Computed values

We ran PET-OMAD-S+D3(BJ) (machine-learned potential) on Ru2GeSi (P21) (biaxially strained by +1.2% in the (010) plane) and found that its elastic strain energy is 3.235 meV atom⁻¹ and its ⟨σ∥⟩ (tension positive) is 3.284 GPa.
We ran DFT (r2SCAN) on Zr4VNi4P4 (I4/m) and found that its colour parameter L* is 72, its CIE a* is 2, its CIE b* is -1 and its CIELAB chroma C* is 2.
When Dy4NiGa12 (Im-3m) is calculated with DFT (r2SCAN), the formation energy from the elements is -0.61 eV per atom.
We ran r²SCAN+rVV10 on a-Zn0.52In0.29Si0.19O1.335 (remark: a learned potential made the glass; this method failed its lab check; its conductivities tend to be low) and found that its harmonic (Allen-Feldman) thermal conductivity at 600 K is 0.759 W m⁻¹ K⁻¹.
When Fe2Pt4Cu3 (C2/m) is calculated with DFT (r2SCAN), the 3d-projected local density of states at the Fermi level per eV per iron atom is 0.54, the 5d-projected local density of states at the Fermi level per eV per platinum atom is 0.29 and the 3d-projected local density of states at the Fermi level per eV per copper atom is 0.12.
We ran PET-OMat-S (machine-learned potential) on Ti2Ni3Rh3 (R-3m) and found that its Hill shear modulus is 108.5 GPa, its Young's modulus (Voigt–Reuss–Hill average) is 278.1 GPa, its elastic stiffness c11 is 379.6 GPa, its elastic stiffness c12 is 141.0 GPa, its elastic stiffness c13 is 115.6 GPa and its elastic stiffness c33 is 404.1 GPa.
We ran hybrid DFT (HSE06) on Ag2PbBr4 (C2/m) (+1.5% biaxial strain in the (010) plane, other dimensions held) and found that its theoretical direct gap Eg,dir is 3.660 eV.
We ran DFT (r2SCAN) on ZnRhF6 (P-31c) and found that its average on-site plus induced spin moment μs per Rh is 1 μ_B.
We ran r²SCAN with HSE06 band edges on Mn on Bi's site in Sr2Bi2O2S3 (C2/m) and found that its unpaired-electron count n_unp at a net charge of +3 is 3.
We ran r²SCAN+rVV10 with HSE06 band edges on Mg vacancy in MgZnSe2 (R3m) and found that its unpaired-electron count n_unp at a net charge of +2 is 0.00, its unpaired-electron count n_unp at a net charge of -1 is 1 and its unpaired-electron count n_unp at a net charge of -2 is 0.00.
We ran r²SCAN+rVV10 with HSE06 band edges on N on Se's site in β-GeSe2 (P21/c) (site 4e at 0.43 0.17 0.4) and found that its ZPL energy for electron capture by the 0 charge state is 1.62 eV, its reorganisation energy λ for electron capture by a centre of charge 0 is 0.41 eV, its mean energy of the phonons coupled to electron capture by a center of charge 0 is 37 meV, its Huang–Rhys factor (lower bound) for electron capture in the 0 charge state is 11.1, its configuration-coordinate crossing-point barrier for electron capture by the 0 charge state is 0.92 eV and its luminescence band maximum for radiative capture of an electron by the defect with charge 0 is 1.22 eV.
We ran r²SCAN+rVV10 shifted to the HSE06 gap on Ag4IBr3 (I-42m) and found that its ordinary-ray index of refraction at a wavelength of 589 nm is 2.14 and its refractive index n in the crystallographic c direction at λ = 589 nm is 2.15.
We ran r²SCAN+rVV10 shifted to the HSE06 gap on Ba2TaAs3 (Cmce) and found that its theoretical E_onset − Eg is 0.11 eV, its coefficient of direct absorption for 589 nm light is 34 per μm and its maximum theoretical PV efficiency for a 0.5-micrometer-thick absorber (direct absorption only) is 17.0 %.
When LaFeF6 (Fm-3m) (biaxially strained by +0.8% in the (110) plane) is calculated with SCAN, the highest spin magnetic moment among all atomic sites is 4.307 μ_B.
We ran r²SCAN+rVV10 on AgIn2SbTe2 (I-4m2) (remark: without LO-TO splitting) and found that its maximum zone-center phonon frequency (no LO-TO splitting) is 181 cm-1.
When Zr2TiSSe5 (Cm) is calculated with r²SCAN+D3(BJ) (remark: without LO-TO splitting), the maximum zone-center phonon frequency (no LO-TO splitting) is 317 cm-1.
When Zr4TiIn3 (I4/mmm) is calculated with DFT (r2SCAN), the number of 4d electrons per zirconium atom in filled states is 3.1, the band center ε_4d − EF of occupied Zr states is -1.47 eV, the number of 3d electrons per titanium atom in filled states is 2.8, the band center ε_3d − EF of occupied Ti states is -1.15 eV, the number of 5s electrons per indium atom in filled states is 1.1 and the band center ε_5s − EF of occupied In states is -6.10 eV.
We ran r²SCAN+U shifted to the HSE06 gap on FeV5(PO4)6 (P1) and found that its refractive index n at 57° from [100] (λ = 589 nm) is 0.68, its index of refraction at 57° to the b-axis for a wavelength of 589 nm is 1.79 and its refractive index n at 33° from [100] (λ = 589 nm) is 1.92.
When DyMo4Fe8(211) (I4/mmm) is calculated with DFT (r2SCAN), the γ_surf is 2.54 J/m2.
Measurements on PdS2 (Pbca) find a volume of 18.99 Å³/atom (diffraction). We ran r²SCAN+rVV10 on 1T-PdS2 (P-3m1) and found that its cell volume per atom is 17.6 A^3/atom.
We ran HSE06+D3(BJ) on InGaS3 (Cmc21) (-3% strain along [100], no Poisson relaxation) and found that its lowest ω_opt(Γ) (< 0 if imaginary) is 45.22 cm-1.
We ran DFT (r2SCAN) on Rb2CuRhCl6 (Fm-3m) and found that its bulk modulus divided by modulus of rigidity is 2.78, its longitudinal wave velocity is 4.08 km s⁻¹, its transverse sound velocity is 2.01 km s⁻¹, its average elastic wave velocity vm is 2.26 km s⁻¹, its Debye temperature (ΘD) is 236 K and its minimum phonon thermal conductivity is 0.55 W m⁻¹ K⁻¹.
We ran r²SCAN+rVV10 on a sheet of Nb2S2SeTe and found that its average DOS within approximately ±0.2 eV of the Fermi level is 0.719 states/eV per atom.
We ran r²SCANh on V2P3O10 (P21/m) and found that its theoretical VBM–CBM gap is 1.64 eV.